KDyC2O6 (space group C2/c, monoclinic) | HSE06 (remark: 4f levels left out) | calculated bandgap energy: 6.2 eV
cadmium zinc selenide Cd2ZnSe3 (space group Imm2, orthorhombic), (010) slab, 12.6 Å thin film | PBEsol | surface electron affinity (EA): 4.4 eV
scandium tungsten phosphide ScWP2 (space group P-1, triclinic) | r²SCAN+rVV10 | heat of formation: -0.9 eV per atom
indium selenide In5Se (space group C2/m, monoclinic) | r2SCAN | heat of formation: -0.2 eV per atom
Cd2GeSiAs4 (space group I-4), neutral Ge vacancy, Ge-rich | r²SCAN+rVV10 (remark: ends as As on Ge's site beside a vacancy of As) | change in total magnetization: 0.0 Bohr magnetons
rubidium iodate (space group R3m, rhombohedral) | r2SCAN (remark: signs depend on the cell's orientation) | piezo constant e15: -0.68 C/m² | piezo constant e22: 0.21 C/m² | piezo constant e31: -0.48 C/m² | piezo constant e33: -0.95 C/m²
Mg7ZnO8 (space group R-3m), In substituting for Mg (site 2 of 4), 14.3% In | HSE06 (remark: doubtful) | calculated maximum gap around the Fermi energy: 1.298 eV | total magnetic moment per cell: 0.440 Bohr magnetons | highest spin moment of any atom: 0.143 Bohr magnetons
CrMgSi2O6 (space group Pbca, orthorhombic) | r²SCAN+U | magnitude of e²qQ/h at the Cr site: 16.8 MHz | highest nuclear quadrupole resonance frequency of chromium: 8.82 MHz
intermetallic Sr2PtZn (space group R3m, rhombohedral) | MACE-MPA-0 (machine-learned potential) | lowest optical-branch frequency at the BZ center (negative for an imaginary mode): 73.01 cm^-1
PbFCl-type lanthanum fluoride selenide (space group P4/nmm, tetragonal) | PBEsol (remark: doubtful) | average high-frequency dielectric constant: 6.643 | average lattice thermal conductivity at room temperature: 4.189 W m-1 K-1 | in-plane (⊥ c) lattice thermal conductivity at room temperature: 4.368 W m-1 K-1 | c-axis κ_lat at room temperature: 3.829 W m-1 K-1 | average lattice thermal conductivity of the isotopically pure crystal at room temperature: 4.229 W m-1 K-1 | isotropically averaged refractive index n(λ → ∞): 2.578
beta-Ga2O3 (space group C2/m), Ca on Ga's site next to a vacancy of Ga | PBE0 (remark: Ca_Ga–v_Ga(+3) can rearrange into a lower defect; the host may rearrange around Ca_Ga–v_Ga(+3); Ca_Ga–v_Ga(0) can rearrange into a lower defect; Ca_Ga–v_Ga can rearrange into a lower defect) | transition level ε(+3/0) measured from the VBM: 0.88 eV
zinc-blende ZnSe (space group F-43m), +3% uniaxial strain along [001] | PBEsol (remark: doubtful) | average high-frequency dielectric constant: 7.484 | isotropically averaged refractive index n(λ → ∞): 2.736 [measured: unstrained ZnSe (F-43m): electronic permittivity 5.9, refractive index 2.44 (at 2000 nm, 298 K)]
chromium aluminum nitride Cr3AlN2 (space group P6_3/mmc, hexagonal) | r²SCAN+rVV10 | N(E) within ~0.4 eV of EF: 0.421 states/eV per atom | electron spin polarization in an energy window around EF: 6.47 % | highest spin moment of any atom: 2.523 Bohr magnetons
alpha-strontium metasilicate (space group C2/c, monoclinic), V_Sr defect, Wyckoff position 4c at (0.25, 0.25, 0), growth conditions giving the defect its lowest formation energy | r²SCAN with HSE06 band edges (remark: further charges may be stable) | formation energy (EF = Eg/2): 1.99 eV
antifluorite CoLi6O4 | r²SCAN+U | magnitude of e²qQ/h at the O site: 1.63 MHz | highest nuclear quadrupole resonance frequency of oxygen: 0.486 MHz
holmium arsenide (space group Fm-3m, cubic), hole carriers | HSE06 | S at carrier concentration 1e+18 cm⁻³ and T = 900 K: -14 μV K⁻¹ | S at carrier concentration 1e+19 cm⁻³ and T = 900 K: -13 μV K⁻¹ | S at carrier concentration 1e+20 cm⁻³ and T = 900 K: -9 μV K⁻¹ | S at carrier concentration 1e+21 cm⁻³ and T = 900 K: 32 μV K⁻¹
wurtzite-stannite copper zinc germanium sulfide, hole carriers | r²SCAN+SOC (remark: The undoped crystal's own electrons and holes change the coefficient by 10 μV/K or more up to 10¹⁸ per cm³ at 900 K, and the second set's often at heavier doping and lower temperature too. Those values hang on the gap, and on giving electrons and holes the same relaxation time. r2SCAN usually makes a gap too narrow. HSE06 gives these bands a gap of 1.77 eV) | highest power factor normalised by the relaxation time at room temperature with a Seebeck coefficient of magnitude no less than 100 microvolts per K: 5.1 ×10¹⁰ W/(m K² s)
MnRuO7S (space group P-1, triclinic) | r²SCAN+U+rVV10 (remark: the magnetic order is undecided) | site magnetic moment (max.): 3.25 Bohr magnetons | saturation magnetisation μ_0M_s: 0.22 T | abs(P(EF)): 39 % | FM stabilisation energy against the most favourable competing order: -38 meV per magnetic atom
hexagonal zirconium monoxide, absolute temperature 600 K | r2SCAN | cubic anharmonic force as a percentage of the harmonic force at classical thermal displacements: 18 | percentage share of four-phonon interactions in the scattering of heat-conducting phonons: 5 | percentage contribution of tunneling to thermal conductivity: 1
intermetallic Zr4RhIr (space group I422, tetragonal) | r2SCAN | worst-axis resistivity scaling figure of merit ρ0 × λ: 14.1 ×10⁻¹⁶ Ω m²
osmium ruthenium iron phosphide OsRuFe2P8 (space group C2/m, monoclinic) | LDA (remark: doubtful: it includes the strain energy of another functional's geometry) | heat of formation: -0.7 eV per atom
As2SO6(001) deposited on MnF2(101) | r²SCAN+rVV10 with HSE06 band edges | valence band offset Ev(As2SO6) − Ev(MnF2): -1.34 eV | conduction band offset Ec(As2SO6) − Ec(MnF2): -0.438 eV
copper germanium sulfide (space group Imm2, orthorhombic), Mn_Cu defect | r²SCAN with HSE06 band edges (remark: further charges may be stable) | unpaired electron number in the q = +1 state: 5
K2TeSe4 (space group C2/m, monoclinic) | r²SCAN+rVV10 | potassium electric field gradient (Vzz): -0.95 ×10²¹ V/m² | asymmetry parameter η of the K EFG tensor: 0.63 | magnitude of e²qQ/h at the K site: 1.39 MHz | highest nuclear quadrupole resonance frequency of potassium: 0.741 MHz | tellurium electric field gradient (Vzz): -104 ×10²¹ V/m² | asymmetry parameter η of the Te EFG tensor: 0.04